First-principles data

Formula	Symmetry	Case	Theory	Remark	Result	lab value
Y2Rh5B4	Fmmm, No. 69	-	r2SCAN	-	elastic stiffness constant C44 71.2 GPa; elastic stiffness constant C55 93.5 GPa; elastic stiffness constant C66 92.5 GPa	-
Pd2AuAl	P4/mmm, No. 123	-	r2SCAN	-	elastic stiffness constant C11 218 GPa; elastic stiffness constant C12 131 GPa; elastic stiffness constant C13 150 GPa; elastic stiffness constant C33 200 GPa; elastic stiffness constant C44 73.5 GPa; elastic stiffness constant C66 49.8 GPa	-
SrFeAlO4	I-4, No. 82	-	r2SCAN+U	-	separation of the two highest valence bands in the VBM spin channel 0.34 eV	-
Y4Zn2GaAl	R-3m, No. 166	-	r2SCAN	-	⟨V_Bader⟩(Y) 17.6 Å³; ⟨V_Bader⟩(Zn) 25.8 Å³; ⟨V_Bader⟩(Ga) 30.9 Å³; ⟨V_Bader⟩(Al) 30.2 Å³	-
Mg2NiO4	Imma, No. 74	300 K	r2SCAN+U	-	median mean free path Λ of thermal energy carriers 98 nm; median vg of heat-carrying phonons 4.6 km/s; median lifetime of heat-carrying phonons 19 ps	-
La2OSe2	Cmc21, No. 36	-	HSE06	-	calculated energy gap 2.77 eV	-
InAl2SbAs2	P3m1, No. 156	-	AM05	-	calculated energy gap 0.31 eV	-
CaAgTeF	P4/nmm	-	r2SCAN	-	root-mean-square displacement of Ag along one axis at 0 K 0.049 angstrom; root-mean-square displacement of Ca along one axis at 0 K 0.054 angstrom; root-mean-square displacement of Te along one axis at 0 K 0.040 angstrom; root-mean-square displacement of F along one axis at 0 K 0.065 angstrom	-
TiTaMn2	P4/mmm, No. 123	-	r2SCAN	-	mean Bader effective charge QB of Ti 1.21 e; mean Bader effective charge QB of Ta 0.62 e; mean Bader effective charge QB of Mn -0.91 e	-
Zr3O	R32, No. 155	-	r2SCAN+rVV10	-	atomic volume 17.8 Å^3/atom	Zr3O (R-3c): volume 17.83 Å³/atom (diffraction)
4H SiC (11-20)/hexagonal ZnO (10-10)	-	-	r2SCAN+rVV10	-	work of separation 2.65 J/m2; shortest interfacial contact distance 1.68 angstrom; interface dipole 1.08 eV	-
PbIn4S7	Pmn21	-	r2SCAN+rVV10	-	calculated lowest direct bandgap including spin-orbit interaction 2.32 eV	-
PtCuO4	I41md, No. 109	-	PBEsol+DMFT	-	maximum dynamically screened moment of a d shell in the paramagnetic state 0.029 μ_B; highest instantaneous on-site magnetic moment of the d electrons 0.520 μ_B; quasi-particle mass in units of the bare band mass 1.006	-
Rb2FeF4	I4/mmm, No. 139	-	r2SCAN+U shifted to the HSE06 gap	-	optical absorption edge at 1 μm⁻¹ (direct transitions only) 6.09 eV; calculated onset–gap separation (E_onset − E_gap) 2.49 eV; optical absorption edge at 10 μm⁻¹ (direct transitions only) 6.67 eV; linear absorption coefficient (direct transitions, 589 nm) 0.00 per μm; ideal solar cell efficiency for a 0.5 μm thick absorber with direct absorption only 0.0 %	-
Cs2TiCl2F4	C2/m, No. 12	-	r2SCAN+rVV10	-	Vzz(F) 3.77 ×10²¹ V/m²; ηQ(F) 0.50	-
Cd2ZnSe2Te	P3m1	-	HSE06	-	calculated min. direct gap 1.474 eV; harmonic mean of the directional hole effective masses 0.265 m₀; median optical transition energy E_med 5.655 eV	-
ordered SrSe0.25S0.75	P4/mmm, No. 123	free holes	r2SCAN with spin–orbit coupling	-	peak thermoelectric power factor per relaxation time at room temperature 4.9 ×10¹⁰ W/(m K² s); peak thermoelectric power factor per relaxation time at 600 K 16 ×10¹⁰ W/(m K² s); peak thermoelectric power factor per relaxation time at 900 K 34 ×10¹⁰ W/(m K² s)	-
Ca3Ni2P3	Cmcm	-	r2SCAN	metallic, and in good metals electrons carry most of the heat	B/G 1.51; longitudinal acoustic velocity 6.35 km/s; vt 3.76 km/s; Debye sound velocity vD 4.17 km/s; Debye temperature (ΘD) 469 K; amorphous limit of the lattice thermal conductivity 1.1 W m⁻¹ K⁻¹	-
SnTe	Pnma, No. 62	NSP calculation	r2SCAN+rVV10	-	calculated minimum direct band gap 0.83 eV	SnTe (rock-salt, Fm-3m): band gap 0.3 eV (0 K, direct)
Sr2MgRh2	Immm, No. 71	-	r2SCAN	-	partial DOS of Sr 4d states at EF per eV and Sr atom 0.28; partial DOS of Rh 4d states at EF per eV and Rh atom 0.41	-
HfTiNbSn	P4mm	-	PET-OMat-S (machine-learned potential)	-	atomic volume 19.7 Å^3/atom	-
CdMnS2	P3m1, No. 156	-	r2SCAN+DMFT at 600 K	-	magnetic-ion PDOS normalized to the total DOS at the poorer DMFT gap edge (0 when the gap is absent or determined by a wide band) 0.00 %	-
Cu(111) on Ti-ended CaTiO3(010) (orthorhombic perovskite structure)	-	-	r2SCAN+rVV10 with HSE06 band edges	-	ΦBn 0.377 eV	-
MnRu5Ga4	P4/mmm, No. 123	(110)-oriented surface, 8.4 Å thin film	PBEsol	-	surface energy 2.14 J/m2	-